DFT results

[r2SCAN+rVV10] Al2Sr3P4 [Pnnm], evaluated at temperature T = 300 K: median free path (heat carriers) = 44 nm, median speed (heat carriers) = 2.7 km/s, median lifetime (heat carriers) = 14 ps
[r2SCAN+rVV10] dichloroquinacridone (C20H10Cl2N2O2) [P-1]: nearest neighbours (H–N) = 1.02 Å, nearest neighbours (C–H) = 1.08 Å, nearest neighbours (C–O) = 1.25 Å, nearest neighbours (C–N) = 1.36 Å, nearest neighbours (C–C) = 1.37 Å, nearest neighbours (C–Cl) = 1.74 Å
[r2SCAN] Cs5Ge2TeS6 [P-1], (11-1) slab: surface ionization energy = 3.35 eV
[r2SCAN+rVV10] magnesium telluride (MgTe) [Fm-3m]: volume = 26.1 Å³ per atom; vs measured: MgTe (P63mc): volume 32.42 Å³/atom (diffraction)
[r2SCAN+rVV10] SnBa2S4 [Ama2]: hole mass (along a) = 0.90 m_e, hole mass (along c) = 1.7 m_e, hole mass (along b) = 2.8 m_e
[HSE06] Mn2CdK3F9 [P-3m1]: sizes of the largest moments within atomic spheres (Mn) = 4.24 μB
[PBEsol] Mg4SSe3 [Pm-3m], -0.5% uniaxial strain along [001]: lowest optical phonon at the zone centre (negative if imaginary) = 79.49 cm⁻¹, mean electronic relative permittivity = 6.389, long-wavelength refractive index (mean over directions) = 2.528
[r2SCAN+rVV10] Mo3WSe12 [Cm]: formation energy = -0.15 eV per atom
[CAM-B3LYP] silicon(IV) sulfide (SiS2) [Pna21]: calculated smallest direct gap = 7.320 eV
[r2SCAN] Mg3Ag3Ga2 [P-62m]: calculated band gap = 0.00 eV
[r2SCAN+rVV10] tristrontium dibismuthide (Sr3Bi2) [R-3]: bulk modulus = 30 GPa
[r2SCAN] Pt9Ni2Fe [P4/mmm]: magnetisation = 0.55 T, spin polarisation at Fermi level = -30 %